First-principles data

Formula  Symmetry  Method  Remark  Result  measured
HfGeTe  P4/nmm  r2SCAN+rVV10  -  Re ε_r at 633 nm wavelength 10; imaginary dielectric function ε_2(633 nm) 7.7  -
monoclinic cadmium magnesium sulfide (Cd₅MgS₆)  C2/m  WC  doubtful: it includes the strain energy of another functional's geometry  formation energy -0.70 eV per atom  -
Fe7Ge  I4/mmm  DFT-r2SCAN  -  ω_p 4.91 eV; Fermi-surface rms average of v_F 4.92 ×10⁵ m/s; product of electrical resistivity ρ and carrier mean free path λ 12.3 ×10⁻¹⁶ Ω m²; min. plasma freq. 4.67 eV; maximum plasma frequency 5.02 eV; resistivity × MFP along the best axis 11.1 ×10⁻¹⁶ Ω m²  -
orthorhombic Zr-Ti compound Zr₂Ti  Cmcm  DFT-r2SCAN  -  Re ε_r at 633 nm wavelength -1.5; imaginary dielectric function ε_2(633 nm) 29  -
monoclinic rubidium thallium beryllium fluoride (RbTlBeF₄)  P2₁/m  DFT-r2SCAN  -  atomic volume 18.0 Å³ per atom  -
triclinic thallium strontium iron bromide (Tl₂SrFeBr₆)  P-1  r2SCAN+U+rVV10  -  electron effective mass 29.00 m₀  -
rhombohedral TiW₂Si₂C₅  R3m  r2SCAN+rVV10  -  formation energy 0.13 eV per atom  -
orthorhombic calcium indium nitride (Ca₅In₂N₄)  Cmce  DFT-r2SCAN  -  5s-projected electron count per In site in the occupied bands 1.1; occupied In 5s band centre relative to E_F -6.18 eV; 5p-projected electron count per In site in the occupied bands 1.8; occupied In 5p band centre relative to E_F -2.88 eV; 2p-projected electron count per N site in the occupied bands 4.6; occupied N 2p band centre relative to E_F -2.24 eV  -
Fe2Pd5  C2/c  DFT-r2SCAN  -  log-log slope of magnetic moment versus volume 0.14; bulk modulus 174 GPa  -
monoclinic Ag₂MgSiS₂TeSe  Cc  TM  -  harmonic mean of the directional hole effective masses 0.699 m₀  -
Hf2IrAu  P4/mmm  DFT-r2SCAN  -  mean Bader charge on hafnium atoms 1.69 e; mean Bader charge on iridium atoms -1.90 e; mean Bader charge on gold atoms -1.48 e  -
monoclinic lithium lanthanum cobalt oxide (LiLaCo₂O₅)  P2₁/m  DFT-r2SCAN  -  formation energy -2.16 eV per atom  -
tetragonal Cd₂TeS  P-4m2  DFT-HSE06  -  electronic dielectric constant 6.20; real part of the refractive index 2.49; double refraction 0.013; below-bandgap Fresnel reflectance 0.182; electronic polarizability α_e 17.9 Å³ per formula unit  -
monoclinic C₆H₄N₈O₃  C2/c  r2SCAN+rVV10  -  energy separation between the two highest valence bands 0.03 eV  -
tetragonal Ga₃CuP₂Se₂  P-4m2  DFT-r2SCAN  -  vibrational free energy F_vib at T = 50 K 37 meV per atom; vibrational free energy F_vib at T = 100 K 34 meV per atom; vibrational free energy F_vib at T = 200 K 17 meV per atom; vibrational free energy F_vib at T = 298 K -10 meV per atom; vibrational free energy F_vib at T = 600 K -135 meV per atom; vibrational free energy F_vib at T = 1000 K -360 meV per atom  -
tetragonal V-Rh-In compound VRh₃In₂  P4/mmm  DFT-r2SCAN  -  N(E_F) 0.50 per eV per atom  -
tetragonal MnSr₂O₂Cl₂  I4/mmm  DFT-r2SCAN  -  magnetic moment per atom 0.71 Bohr magnetons per atom  -
triclinic C₆Al₂Cl₁₀N₂S₄  P-1  rVV10  -  atomic volume 21.6 Å³ per atom  volume = 22.63 Å³/atom (293 K, diffraction)
triclinic calcium manganese iridium oxide (Ca₃Mn₂Ir₂O₁₂)  P1  r2SCAN+U  -  ρλ product along the least favorable axis 60.0 ×10⁻¹⁶ Ω m²; transport spin polarization 100 %  -
CdCl2-type CdBr₂  R-3m  r2SCAN+rVV10  -  formation energy relative to the convex hull 0.0 meV per atom; atomisation energy per atom 2.48 eV per atom; crystal density 5.24 g cm⁻³  cohesive energy = 2.25 eV per atom (heats of formation), density = 5192 kg/m³ (298 K)
crystalline Ti₃ZrN₄/Al₂O₃ gate stack, with 7 O/nm² at the interface  -  DFT-r2SCAN  a learned potential made the glass; this method failed its lab check  eWF 5.304 eV  -
tetragonal Pr-Fe-Hg compound Pr₆Fe₁₃Hg  I4/mcm  DFT-r2SCAN  -  Hg local moment (4f moments not included) 0.10 μB  -
tetragonal palladium platinum phosphide (PdPt₅P)  P4/mmm  DFT-r2SCAN  -  spectral extent of optical hyperbolicity 0.00 eV; average interband ε₂ between 800 and 2500 nm 44  -
cubic gold indium sulfide (AuIn₅S₈)  F-43m  DFT-r2SCAN  -  formation energy relative to the convex hull 22 meV per atom; atomisation energy per atom 3.47 eV per atom; crystal density 5.33 g cm⁻³; formation energy with SOC -0.675 eV per atom  -